Ag5Pb (R32) by SevenNet-0 (machine-learned potential) => elastic constant C44 13.98 GPa, Poisson's ratio (Hill average) 0.409, longitudinal speed of sound in a polycrystal 2.911 km/s, transverse speed of sound in a polycrystal 1.143 km/s, elastic Debye temperature 142.5 K
tetragonal Ru4TaGe3 (I4/mmm) by PET-OMat-S (machine-learned potential) => elastic constant C44 54.20 GPa, Poisson's ratio (Hill average) 0.375, longitudinal speed of sound in a polycrystal 4.988 km/s, transverse speed of sound in a polycrystal 2.230 km/s, elastic Debye temperature 306.8 K
rhombohedral Ga2CoFe4 (R-3m) by r2SCAN (remark: doubtful) => elastic constant C44 50.28 GPa, Poisson's ratio (Hill average) 0.309, longitudinal speed of sound in a polycrystal 5.331 km/s, transverse speed of sound in a polycrystal 2.802 km/s, elastic Debye temperature 406.1 K
Ru3PdGa4 (R-3m) by SevenNet-l3i5 (machine-learned potential) => elastic constant C44 30.23 GPa, Poisson's ratio (Hill average) 0.424, longitudinal speed of sound in a polycrystal 4.621 km/s, transverse speed of sound in a polycrystal 1.678 km/s, elastic Debye temperature 234.1 K
ZnHg5Se4Te2 (P3m1) by optPBE-vdW => elastic constant C44 9.79 GPa, Poisson's ratio (Hill average) 0.375, longitudinal speed of sound in a polycrystal 2.735 km/s, transverse speed of sound in a polycrystal 1.224 km/s, elastic Debye temperature 129.4 K
rhombohedral CuLuOS (R-3m) by MACE-MPA-0 (machine-learned potential) => elastic constant C44 61.15 GPa, Poisson's ratio (Hill average) 0.278, longitudinal speed of sound in a polycrystal 4.958 km/s, transverse speed of sound in a polycrystal 2.749 km/s, elastic Debye temperature 371.9 K
tetragonal HgAg2GeTe4 (I-42m) by PET-OMAD-S (machine-learned potential) => elastic constant C44 19.88 GPa, Poisson's ratio (Hill average) 0.360, longitudinal speed of sound in a polycrystal 3.081 km/s, transverse speed of sound in a polycrystal 1.442 km/s, elastic Debye temperature 153.1 K
rhombohedral SnHgNa2Cl6 (R3) by PET-MAD-S 1.6 (machine-learned potential) => elastic constant C44 8.25 GPa, Poisson's ratio (Hill average) 0.378, longitudinal speed of sound in a polycrystal 3.201 km/s, transverse speed of sound in a polycrystal 1.416 km/s, elastic Debye temperature 159.4 K
Cd3Hg2Se2Te3 (R3m) by PBEsol => elastic constant C44 12.30 GPa, Poisson's ratio (Hill average) 0.358, longitudinal speed of sound in a polycrystal 3.081 km/s, transverse speed of sound in a polycrystal 1.447 km/s, elastic Debye temperature 153.0 K
trigonal Al3InP3As (P3m1) by GFN1-xTB (tight binding) => elastic constant C44 23.40 GPa, Poisson's ratio (Hill average) 0.317, Vickers hardness (empirical estimate) 4.308 GPa, longitudinal speed of sound in a polycrystal 5.653 km/s, transverse speed of sound in a polycrystal 2.927 km/s, elastic Debye temperature 344.7 K
tetragonal Pt6CrV (P4/mmm) by SevenNet-l3i5 (machine-learned potential) => elastic constant C44 99.98 GPa, Poisson's ratio (Hill average) 0.337, longitudinal speed of sound in a polycrystal 4.313 km/s, transverse speed of sound in a polycrystal 2.139 km/s, elastic Debye temperature 289.1 K
tetragonal Ni3Ti5 (P4/mmm) by SevenNet-0 (machine-learned potential) => elastic constant C44 31.12 GPa, Poisson's ratio (Hill average) 0.411, longitudinal speed of sound in a polycrystal 5.471 km/s, transverse speed of sound in a polycrystal 2.126 km/s, elastic Debye temperature 296.8 K
tetragonal AlFe7 (I4/mmm) by r2SCAN (remark: doubtful) => elastic constant C44 104.0 GPa, orbital moment of the most magnetic element 0.044 μB, Poisson's ratio (Hill average) 0.324, longitudinal speed of sound in a polycrystal 5.941 km/s, transverse speed of sound in a polycrystal 3.034 km/s, elastic Debye temperature 443.5 K
hexagonal Al2Ni4ZrSc (P-6m2) by PET-OMat-S (machine-learned potential) => elastic constant C44 51.54 GPa, Poisson's ratio (Hill average) 0.313, longitudinal speed of sound in a polycrystal 5.867 km/s, transverse speed of sound in a polycrystal 3.063 km/s, elastic Debye temperature 417.4 K
hexagonal Ga2NiHf6 (P-62m) by PET-OMat-S (machine-learned potential) => elastic constant C44 71.00 GPa, Poisson's ratio (Hill average) 0.308, longitudinal speed of sound in a polycrystal 3.877 km/s, transverse speed of sound in a polycrystal 2.042 km/s, elastic Debye temperature 253.2 K
trigonal Bi2Zn2TlK (P-3m1) by SevenNet-l3i5 (machine-learned potential) => elastic constant C44 5.80 GPa, Poisson's ratio (Hill average) 0.319, longitudinal speed of sound in a polycrystal 1.996 km/s, transverse speed of sound in a polycrystal 1.030 km/s, elastic Debye temperature 108.3 K
tetragonal Mg4BaGe2Si (P4/mmm) by HSE06 => elastic constant C44 46.89 GPa, Poisson's ratio (Hill average) 0.167, longitudinal speed of sound in a polycrystal 5.547 km/s, transverse speed of sound in a polycrystal 3.506 km/s, elastic Debye temperature 402.3 K
Li2SrSe2 (P-3m1) by PET-OMat-S (machine-learned potential) => elastic constant C44 27.48 GPa, Poisson's ratio (Hill average) 0.214, longitudinal speed of sound in a polycrystal 4.405 km/s, transverse speed of sound in a polycrystal 2.656 km/s, elastic Debye temperature 305.5 K
trigonal Al2Ga3InP6 (P3m1) by MACE-MPA-0 (machine-learned potential) => elastic constant C44 33.55 GPa, Poisson's ratio (Hill average) 0.289, Vickers hardness (empirical estimate) 5.936 GPa, longitudinal speed of sound in a polycrystal 6.088 km/s, transverse speed of sound in a polycrystal 3.317 km/s, elastic Debye temperature 394.1 K
NiO (P42/mmc) by r2SCAN => elastic constant C44 45.43 GPa, Poisson's ratio (Hill average) 0.366, longitudinal speed of sound in a polycrystal 6.815 km/s, transverse speed of sound in a polycrystal 3.130 km/s, elastic Debye temperature 493.2 K; vs lab value: NiO (Fm-3m): longitudinal speed of sound = 6.6 km/s (293 K), transverse speed of sound = 3.65 km/s (298 K); NiO (NaCl structure, Fm-3m): Debye temperature = 595 K (calorimetric); NiO (R-3m): Poisson's ratio = 0.28 (single crystal, 298 K, Voigt-Reuss-Hill average of measured pseudocubic elastic constants)
tetragonal ReRb2CsO4 (I-42m) by MACE-MPA-0 (machine-learned potential) => elastic constant C44 5.46 GPa, Poisson's ratio (Hill average) 0.365, longitudinal speed of sound in a polycrystal 2.928 km/s, transverse speed of sound in a polycrystal 1.350 km/s, elastic Debye temperature 160.9 K
rhombohedral ZnMg5SSe5 (R3) by PET-OMAD-S (machine-learned potential) => elastic constant C44 14.24 GPa, Poisson's ratio (Hill average) 0.364, longitudinal speed of sound in a polycrystal 4.542 km/s, transverse speed of sound in a polycrystal 2.101 km/s, elastic Debye temperature 241.3 K
ScGe2NbO8 (I-4m2) by PET-OMat-S (machine-learned potential) => elastic constant C44 77.56 GPa, Poisson's ratio (Hill average) 0.318, longitudinal speed of sound in a polycrystal 7.733 km/s, transverse speed of sound in a polycrystal 3.998 km/s, elastic Debye temperature 588.4 K
rhombohedral RbCsS (R-3m) by PET-OMAD-S (machine-learned potential) => elastic constant C44 7.80 GPa, Poisson's ratio (Hill average) 0.333, longitudinal speed of sound in a polycrystal 2.621 km/s, transverse speed of sound in a polycrystal 1.313 km/s, elastic Debye temperature 127.9 K
tetragonal NiVTa2 (P4/mmm) by MACE-MPA-0 (machine-learned potential) => elastic constant C44 47.11 GPa, Poisson's ratio (Hill average) 0.374, longitudinal speed of sound in a polycrystal 4.398 km/s, transverse speed of sound in a polycrystal 1.970 km/s, elastic Debye temperature 267.7 K
NaSc2BiO6 (R3) by MACE-MPA-0 (machine-learned potential) => elastic constant C44 50.89 GPa, Poisson's ratio (Hill average) 0.300, longitudinal speed of sound in a polycrystal 6.022 km/s, transverse speed of sound in a polycrystal 3.216 km/s, elastic Debye temperature 452.4 K
trigonal InAl5As3Bi3 (P3m1) by SevenNet-l3i5 (machine-learned potential) => elastic constant C44 14.26 GPa, Poisson's ratio (Hill average) 0.343, longitudinal speed of sound in a polycrystal 3.504 km/s, transverse speed of sound in a polycrystal 1.714 km/s, elastic Debye temperature 185.3 K
rhombohedral TaLi3SSe3 (R3m) by PET-MAD-S 1.6+D3(BJ) (machine-learned potential) => elastic constant C44 10.85 GPa, Poisson's ratio (Hill average) 0.282, longitudinal speed of sound in a polycrystal 2.358 km/s, transverse speed of sound in a polycrystal 1.299 km/s, elastic Debye temperature 141.2 K
cubic Ag2YMg (Fm-3m) by r2SCAN => elastic constant C44 20.12 GPa, Poisson's ratio (Hill average) 0.382, longitudinal speed of sound in a polycrystal 3.854 km/s, transverse speed of sound in a polycrystal 1.684 km/s, elastic Debye temperature 205.0 K
Ru5Ni2Si4 (P3m1) by PET-OMat-S (machine-learned potential) => elastic constant C44 37.17 GPa, Poisson's ratio (Hill average) 0.391, longitudinal speed of sound in a polycrystal 5.893 km/s, transverse speed of sound in a polycrystal 2.491 km/s, elastic Debye temperature 354.1 K
hexagonal Ir3SrB2 (P6/mmm) by MACE-MPA-0 (machine-learned potential) => elastic constant C44 108.0 GPa, Poisson's ratio (Hill average) 0.269, longitudinal speed of sound in a polycrystal 5.305 km/s, transverse speed of sound in a polycrystal 2.983 km/s, elastic Debye temperature 411.3 K
TiGeTe (P4/nmm) by MACE-MPA-0 (machine-learned potential) => elastic constant C44 73.48 GPa, Poisson's ratio (Hill average) 0.169, longitudinal speed of sound in a polycrystal 5.040 km/s, transverse speed of sound in a polycrystal 3.182 km/s, elastic Debye temperature 388.0 K